| Formula | Symmetry | System | Theory | Remark | Result | observed |
|---|---|---|---|---|---|---|
| α-MoO3 | Pnma, orthorhombic | Sb substitutional on Mo (SbMo) | r²SCAN+rVV10 with HSE06 band edges | - | free-to-bound emission linewidth at 300 K (hole capture in charge state -1) 0.63 eV | - |
| BaSrPtBr | P21/m | on the lattice of BaSrPtI | hybrid DFT (HSE06) | without LO-TO splitting | highest optical phonon frequency at Γ 127 cm⁻¹ | - |
| NiO | Fm-3m, cubic | - | revPBE | - | isotropic shear modulus 72.2 GPa; Young's modulus (isotropic average) 191 GPa; isotropic transverse contraction ratio 0.322; C11 310 GPa; C12 113 GPa; C13 113 GPa | shear modulus = 90.77 GPa (single crystal, 298 K), Young's modulus = 231.9 GPa (single crystal, 298 K), Poisson's ratio = 0.28 (single crystal, 298 K), C11 = 270 GPa, C12 = 125 GPa |
| FeMnTa | Imma, orthorhombic | - | DFT (r2SCAN) | - | unscreened Drude ħω_p 3.43 eV; minimum unscreened plasma energy over polarizations 3.17 eV; lowest plasmon energy ħω_pl 20.47 eV; negative of the ratio of the real to the imaginary part of the permittivity at 633 nm 0.04; percentage of solar radiation absorbed by an opaque slab 39 %; visible transmittance T_vis at a film thickness of 10 nm 14 % | - |
| CdSe0.1875Te0.8125/InSb heterojunction, coherently strained to (110)-oriented InSb | - | - | HSE06 + spin-orbit coupling | this method failed a lab check: barrier for electrons | conduction band offset ΔEc (positive if lower in CdSe0.1875Te0.8125) -0.255 eV | - |
| ordered SrTe0.5S0.5 | R-3m, rhombohedral | - | r²SCANh | - | calculated min. direct gap 3.24 eV; density 4.31 g/cm^3; formation energy ΔEcp relative to the most competing phases 44 meV/atom | - |
| TcCuF7 | C2/c, monoclinic | - | r²SCAN+U | - | energy above the convex hull 3 meV/atom; density 3.55 g/cm^3 | - |
| La2Rh4Ga3Al | P-4m2 | - | DFT (r2SCAN) | - | magnitude of e²qQ/h at the Al site 1.06 MHz; Al NQR frequency ν_NQR (highest line) 0.319 MHz | - |
| In2Se3 | Imm2, orthorhombic | antisite Se on the In sublattice (SeIn) | r²SCAN+rVV10 with HSE06 band edges | - | (0/-1) acceptor level above the valence band 0.47 eV; (0/-1) acceptor level below the conduction band 0.66 eV | - |
| Ga2InNi5 | I4/mmm, tetragonal | - | DFT (r2SCAN) | - | NN Ni–Ga separation 2.42 Å; NN Ni–In separation 2.63 Å; shortest Ni–Ni distance 2.63 Å | - |
| orthorhombic Hf3AlN(001) on a hexagonal Sc5Ge3(10-10) substrate | - | - | r²SCAN+rVV10 | - | work of interfacial separation 2.63 J m⁻²; minimum interfacial distance 2.44 Å; work function difference (Hf3AlN minus Sc5Ge3) -0.71 eV | - |
| SiSe2 | P2_1/c, monoclinic | Sb substitutional on Se (SbSe) (site 2 of 4), 1 in every 16 substituted | DFT-LDA | - | total magnetic moment per cell 1 μ_B; maximum atom-resolved spin moment 0.775 μ_B | - |
| Ga2Au2ZrSc | P-6m2, hexagonal | - | DFT (r2SCAN) | - | Vzz(Sc) -1.77 ×10²¹ V/m²; Sc-site field-gradient asymmetry parameter 0.00; magnitude of e²qQ/h at the Sc site 9.42 MHz; Sc NQR frequency ν_NQR (highest line) 2.02 MHz; Vzz(Zr) -4.93 ×10²¹ V/m²; Zr-site field-gradient asymmetry parameter 0.00 | - |
| hexagonal MnTe(11-20) on a scheelite-type ZrGeO4(112) substrate, fit 2 | - | - | r²SCAN+rVV10 | - | work of interfacial separation 1.06 J m⁻²; minimum interfacial distance 2.00 Å; dipole potential step across the interface 0.304 eV | - |
| Al5As3S3 | Pmm2 | C on As's site, site 1c at 0.5 0 0.26, in the growth that favours it most | r²SCAN with HSE06 band edges | - | E_form (EF at midgap) 1.11 eV | - |
| SrOHBr | C2/m, monoclinic | - | DFT (r2SCAN) | - | average QTAIM atomic volume of Sr 18.7 Å3; average QTAIM atomic volume of O 18.7 Å3; average QTAIM atomic volume of H 3.2 Å3; average QTAIM atomic volume of Br 41.7 Å3 | - |
| Rh2NiTe4 | C2/m, monoclinic | - | DFT (r2SCAN) | metallic, and in good metals electrons carry most of the heat | Pugh's ductility index (B/G) 2.05; vl 3.86 km s⁻¹; transverse elastic wave velocity vt 2.10 km s⁻¹; average acoustic velocity 2.34 km s⁻¹; Debye temperature (ΘD) 250 K; glass limit of κ_lat 0.58 W/mK | - |
| X1 phase Y2SiO5 | - | - | DFT (r2SCAN) | - | highest lattice vibrational frequency 1074 cm⁻¹; frequency of the highest longitudinal optical (LO) mode at the Γ point 1068 cm⁻¹; first moment of the normalized phonon density of states 411 cm⁻¹; Debye temperature θD from the average phonon frequency 788 K; max. phononic bandgap width 243 cm⁻¹; zero-point energy 76.4 meV/atom | - |
| Cu2(SeO3)2·H2O | P2_1/c, monoclinic | - | r²SCAN+U | - | maximum integrated spin magnetization within an atomic sphere 0.74 μ_B; altermagnetic stabilisation energy, min E_other − min EAM -0.8 meV per magnetic atom | - |
| LuScCF2 | C2/m | - | WC | - | calculated Eg 0.76 eV | - |
| C6H6BrNO2 | P2_1/c, monoclinic | - | r²SCAN+rVV10 | - | NN H–O separation 1.01 Å; NN H–N separation 1.04 Å; NN C–H separation 1.08 Å; NN C–O separation 1.21 Å; shortest C–C distance 1.38 Å; NN H–Br separation 2.08 Å | - |
| Ru3YbBa4O12 | Cm, monoclinic | 300 K | DFT (r2SCAN) | - | cubic anharmonic force as a percentage of the harmonic force at classical thermal displacements 17; Γ_4ph as a percentage of Γ_total for heat-carrying phonons 11; percentage contribution of tunneling to thermal conductivity 17 | - |
| NbBi6O12 | R-3, rhombohedral | - | DFT (r2SCAN) | - | NN Nb–O separation 2.00 Å; NN Bi–O separation 2.18 Å | - |
| MnSb3P4O16 | Pm, monoclinic | - | hybrid DFT (HSE06) | - | calculated Eg 0.00 eV | - |